DFT results

MgSc3C4 in No. 71 was studied in DFT (r2SCAN), where its D_calc equals 3.55 g cm⁻³, its decomposition energy (negative if stable) equals 30 meV/atom, its cohesive energy of the solid equals 5.99 eV atom⁻¹ and its DOS(E_F) equals 0.24 per eV per atom.
ZnNa2S2 in No. 14 was studied in DFT (r2SCAN), where its electron effective mass m_n* (density of states) equals 0.27 mₑ, its effective conduction band density of states (300 K) equals 3.6e+18 cm^-3, its gap to the next-higher conduction band equals 1.09 eV, its hole eff. mass equals 1.7 mₑ, its DOS effective mass m*_DOS (holes) equals 1.9 mₑ and its N_V (300 K) equals 6.8e+19 cm^-3.
Au3P11 in No. 8 was studied in DFT (r2SCAN), where its longitudinal e_max equals 0.45 C/m², its max. longitudinal piezo coefficient d equals 4.5 pC/N, its maximum shear piezoelectric charge constant equals 4.5 pC/N, its hydrostatic charge coefficient d_h (absolute value) equals 3.7 pC/N, its maximum longitudinal g coefficient equals 34.4 mV m/N and its max. thickness-mode k² equals 1.4 %.
Within r2SCAN with spin–orbit coupling, K2Na2Sb2F10·3H2O in No. 63 is found to have a r2SCAN gap with SOC of 5.20 eV.
Within r2SCAN+rVV10 shifted to the HSE06 gap, InGdTeSe in No. 160 is found to have a calculated onset–gap separation (E_onset − E_gap) of 0.92 eV, an energy at which direct absorption first reaches 10 per micrometre of 2.34 eV, an α_direct at λ = 589 nm of 6.4 per μm and an ideal solar cell efficiency for a 0.5 μm thick absorber with direct absorption only of 11.7 %.
Within r2SCAN with HSE06 band edges, Ni on Li's site in Li2CaGeO4 in I-42m (in the growth that favours it most) is found to have a formation energy in the +3 charge state with the Fermi level at the valence band maximum of -2.90 eV, a formation energy in the +2 charge state with the Fermi level at the valence band maximum of -3.19 eV, a formation energy in the +1 charge state with the Fermi level at the valence band maximum of -2.31 eV, a formation energy in the 0 charge state with the Fermi level at the valence band maximum of 1.25 eV, a formation energy in the -2 charge state with the Fermi level at the valence band maximum of 12.20 eV and a formation energy in the -3 charge state with the Fermi level at the valence band maximum of 18.20 eV.
Within DFT (r2SCAN), Sn2PaLi3S6 in No. 12 is found to have a calculated minimum direct band gap of 1.09 eV and a calculated band gap with SOC of 0.90 eV.
P63/mmc Tc (0001) on top of Pnma SnSe (100) was studied in r2SCAN+rVV10 (remark: this method failed a lab check: work of separation), where its W_sep equals 1.98 J m⁻².
NdCdMg2 in No. 225 was studied in PBEsol+U (remark: doubtful: the run may have ended in a false, metastable or unconverged electronic or spin state), where its D(E) averaged from about 0.4 eV below to about 0.4 eV above E_F equals 1.264 states/eV per atom, its spin polarisation in the vicinity of the Fermi level equals 59.53 % and its largest on-site spin moment equals 3.667 Bohr magnetons.
NiPb2Rb3F9 in No. 164 was studied in r2SCAN+U, where its maximum local spin magnetic moment μ_spin within a sphere equals 1.74 Bohr magnetons.
Within r2SCAN+rVV10, GaMnSe3 in No. 36 (at 600 K) is found to have a median MFP of heat-carrying phonons of 11 nm, a thermal-conductivity-weighted median phonon group velocity of 1.7 km/s and a median τ_ph (heat carriers) of 6.3 ps.
glassy Si0.24C0.76:H (25 at.% H, ρ = 2.700 g/cm³) was studied in r2SCAN+rVV10 (remark: a learned potential made the glass; the glass is under strong stress; this method failed its lab check; its conductivities tend to be low), where its harmonic (Allen-Feldman) thermal conductivity at 100 K equals 0.411 W m-1 K-1, its harmonic (Allen-Feldman) thermal conductivity at 150 K equals 0.669 W m-1 K-1, its harmonic (Allen-Feldman) thermal conductivity at 200 K equals 0.873 W m-1 K-1, its harmonic (Allen-Feldman) thermal conductivity at 250 K equals 1.03 W m-1 K-1, its harmonic (Allen-Feldman) thermal conductivity at 400 K equals 1.31 W m-1 K-1 and its harmonic (Allen-Feldman) thermal conductivity at 500 K equals 1.41 W m-1 K-1.
Al3Mo in No. 194 was studied in DFT (PBEsol), where its cell volume per atom equals 14.9 Å³ per atom. Experimentally, Al3Mo (Cm) has a volume of 15.11 Å³/atom (diffraction).
Au3Ga in Cmcm was studied in DFT (r2SCAN), where its electric field gradient V_zz at Ga equals 3.15 ×10²¹ V/m², its EFG asymmetry parameter η at the Ga site equals 0.53, its absolute value of eQV_zz/h at the gallium nucleus equals 13.0 MHz and its highest NQR transition frequency for Ga equals 6.80 MHz.
Within SCAN, Au2Pt2Mo in No. 164 (+2% uniaxial strain along [1-100], other dimensions held) is found to have a D(E) averaged from about 0.2 eV below to about 0.2 eV above E_F of 0.813 states/eV per atom.
Within DFT (r2SCAN), Zn4TaTi in No. 216 is found to have a CIE 1976 lightness of 77, an a* (CIELAB colour) of -1, a CIELAB yellow-blue coordinate b* of 4 and a C* of 5.
Cd3Se2Te in No. 156 was studied in hybrid DFT (HSE06), where its calculated minimum direct band gap equals 0.960 eV.
Within r2SCAN+rVV10 with HSE06 band edges, the Ag (111)/1L-PtS2 junction (remark: this method failed a lab check: a barrier's change between two contacts, against spectra) is found to have a barrier height Φ_Bn of 0.794 eV and a barrier height Φ_Bp of 1.86 eV.
Within DFT (r2SCAN), SrCaCr2O8 in I-4m2 is found to have a frequency of the strongest IR mode of 901 cm⁻¹, a highest infrared intensity among the vibrational modes of 3383 km/mol, a total infrared absorption intensity of 7031 km/mol and a maximum polar LO phonon wavenumber of 1022 cm⁻¹.
Within DFT (r2SCAN), Pt2Si/Si (100), with Er segregated at the interface is found to have an interfacial energy of 0.20 J m⁻².
Ca5Sr in No. 8 was studied in DFT (r2SCAN), where its D_calc equals 1.75 g cm⁻³.
SmLiGe(11-21) in No. 189 (terminated by a half layer of Li over 2 Ge) was studied in DFT (r2SCAN), where its E_vac − E_F equals 3.30 eV.
Within DFT (r2SCAN), Au4BaNa2 in No. 139 is found to have an E_form of -0.53 eV atom⁻¹.
VSnLi4O6 in No. 5 was studied in hybrid DFT (HSE06), where its largest magnitude of the magnetisation integrated over one V-centred atomic sphere equals 0.79 Bohr magnetons.